Simulation summary

Compound	Symmetry	Case	Method	Remark	Result	measured
SrCaAgP	F-43m	-	AM05	-	lowest q = 0 optical phonon frequency ν_opt (minus sign if imaginary) 89.89 1/cm	-
Hf2CN4	P-3m1	-	PET-OMat-S (machine-learned potential)	-	lowest q = 0 optical phonon frequency ν_opt (minus sign if imaginary) 115.9 1/cm	-
Ga5As4Sb	R3m, #160	at 6 GPa	r2SCAN meta-GGA	-	lowest q = 0 optical phonon frequency ν_opt (minus sign if imaginary) 37.93 1/cm	-
Cd4TaNbN6	C2, #5	-	PET-OMat-S (machine-learned potential)	-	lowest q = 0 optical phonon frequency ν_opt (minus sign if imaginary) 54.91 1/cm	-
In3Ga2AsBi4	R3m, #160	-	r2SCAN meta-GGA	metallic, and in good metals electrons carry most of the heat; the lattice part leaves out scattering by electrons, so may be too high	lowest q = 0 optical phonon frequency ν_opt (minus sign if imaginary) 20.22 1/cm; κ_l,avg (300 K) 3.566 W/(m K); κ_L perpendicular to c at 300 K 4.160 W/(m K); isotropic average of the lattice thermal conductivity tensor at 300 K in the absence of isotopic disorder 3.575 W/(m K)	-
K2SrGeCl6	R3, #146	-	r2SCAN meta-GGA	-	lowest q = 0 optical phonon frequency ν_opt (minus sign if imaginary) 56.19 1/cm; ε_∞ (isotropic average) 2.898; directionally averaged long-wavelength refractive index 1.702; birefringence (n_e − n_o) -0.009	-
Au3SbSeTe3	R3m, #160	-	DFT (PBEsol)	-	lowest q = 0 optical phonon frequency ν_opt (minus sign if imaginary) 23.79 1/cm	-
α-BaHfP2O8	-	+1.5% uniaxial strain along [001]	r2SCAN meta-GGA	-	lowest q = 0 optical phonon frequency ν_opt (minus sign if imaginary) 42.25 1/cm; ε_∞ (isotropic average) 2.817; directionally averaged long-wavelength refractive index 1.678	-
ZrWO4	I41/amd, #141	-	DFT (PBEsol)	-	lowest q = 0 optical phonon frequency ν_opt (minus sign if imaginary) -87.80 1/cm	-
GaAl6As5Bi2	R3m, #160	-	PET-MAD-S 1.6 (machine-learned potential)	-	lowest q = 0 optical phonon frequency ν_opt (minus sign if imaginary) 28.49 1/cm; κ_l,avg (300 K) 16.32 W/(m K); κ_L perpendicular to c at 300 K 21.17 W/(m K); c-axis component of the lattice thermal conductivity tensor at 300 K 6.637 W/(m K); isotropic average of the lattice thermal conductivity tensor at 300 K in the absence of isotopic disorder 16.37 W/(m K)	-
NbSi3CGe3	Pmm2, #25	-	HSE06 hybrid DFT	-	lowest q = 0 optical phonon frequency ν_opt (minus sign if imaginary) 78.95 1/cm	-
Al4O4I3Br	Cm, #8	on the lattice of Sc4O4I3Br	SevenNet-0+D3(BJ) (machine-learned potential)	-	lowest q = 0 optical phonon frequency ν_opt (minus sign if imaginary) -160.6 1/cm	-
Rb2TlNO4	Imm2	-	DFT (PBEsol)	-	lowest q = 0 optical phonon frequency ν_opt (minus sign if imaginary) 31.25 1/cm; ε_∞ (isotropic average) 3.749; directionally averaged long-wavelength refractive index 1.936	-
phenacite-type Ge3N4	-	-1% biaxial strain in the (10-10) plane	DFT (PBEsol)	-	lowest q = 0 optical phonon frequency ν_opt (minus sign if imaginary) 105.1 1/cm; ε_∞ (isotropic average) 5.133; directionally averaged long-wavelength refractive index 2.266	unstrained Ge3N4 (Fd-3m): refractive index = 2.4 (Brillouin scattering combined with laser ultrasonics)
PbZn3TeSe3	Pm, #6	-	BEEF-vdW	doubtful: the result may have an error that comes from the set-up or the analysis	lowest q = 0 optical phonon frequency ν_opt (minus sign if imaginary) 12.01 1/cm	-
HfTiS4	C2/c	-	rVV10	-	lowest q = 0 optical phonon frequency ν_opt (minus sign if imaginary) 47.45 1/cm	-
InGa4PAs4	R3m	at 3 GPa	DFT (PBEsol)	-	lowest q = 0 optical phonon frequency ν_opt (minus sign if imaginary) 34.22 1/cm	-
La4Rh4PbSi3	I4mm, #107	-	DFT (PBEsol)	-	lowest q = 0 optical phonon frequency ν_opt (minus sign if imaginary) 67.06 1/cm	-
TiAu5	Cmmm, #65	at 20 GPa	EAM (force field)	-	lowest q = 0 optical phonon frequency ν_opt (minus sign if imaginary) 87.88 1/cm	-
V4CuZn	P4/mmm, #123	-	HSE06 hybrid DFT	-	lowest q = 0 optical phonon frequency ν_opt (minus sign if imaginary) 76.58 1/cm	-
H5NCl2	Imm2	-	r2SCAN+D3(BJ)	-	lowest q = 0 optical phonon frequency ν_opt (minus sign if imaginary) 91.24 1/cm	-
HfTiN2S	I4mm	-0.5% biaxial strain in the (001) plane	DFT (PBEsol)	-	lowest q = 0 optical phonon frequency ν_opt (minus sign if imaginary) 55.95 1/cm	-
B3P2Sb	Imm2, #44	-	r2SCAN meta-GGA	-	lowest q = 0 optical phonon frequency ν_opt (minus sign if imaginary) 184.4 1/cm; κ_l,avg (300 K) 140.7 W/(m K); isotropic average of the lattice thermal conductivity tensor at 300 K in the absence of isotopic disorder 156.5 W/(m K)	-
Ag4CuNiSn2	Pm, #6	-	PET-OMat-S (machine-learned potential)	-	lowest q = 0 optical phonon frequency ν_opt (minus sign if imaginary) 38.77 1/cm	-
Be2Zn3S4Se	I-4m2	-	DFT (PBEsol)	-	lowest q = 0 optical phonon frequency ν_opt (minus sign if imaginary) 71.98 1/cm; ε_∞ (isotropic average) 5.967; directionally averaged long-wavelength refractive index 2.443; birefringence (n_e − n_o) 0.017	-
Ga3AlP3N	R3m, #160	-	PET-OMat-S (machine-learned potential)	-	lowest q = 0 optical phonon frequency ν_opt (minus sign if imaginary) 66.70 1/cm	-
RbMgCl3	Pm-3m	-	DFT (PBEsol)	-	lowest q = 0 optical phonon frequency ν_opt (minus sign if imaginary) 67.29 1/cm; ε_∞ (isotropic average) 2.914; directionally averaged long-wavelength refractive index 1.707; birefringence (n_e − n_o) 0.000	-
PdAg	P-6m2, #187	-	EAM (force field)	-	lowest q = 0 optical phonon frequency ν_opt (minus sign if imaginary) 74.22 1/cm	-
Sn2SSe	I41/amd, #141	on the lattice of Pb2SSe	PET-MAD-S 1.6 (machine-learned potential)	-	lowest q = 0 optical phonon frequency ν_opt (minus sign if imaginary) -129.5 1/cm	-
Al5P2As2Sb	C2, #5	-	MACE-MPA-0 (machine-learned potential)	-	lowest q = 0 optical phonon frequency ν_opt (minus sign if imaginary) 105.4 1/cm	-
Hf2ZrTi3N6	C2/m, #12	-0.8% uniaxial strain along [100]	r2SCAN meta-GGA	-	lowest q = 0 optical phonon frequency ν_opt (minus sign if imaginary) 85.02 1/cm	-
NiAgSn	I4/mmm, #139	-	MACE-MPA-0 (machine-learned potential)	-	lowest q = 0 optical phonon frequency ν_opt (minus sign if imaginary) 63.94 1/cm	-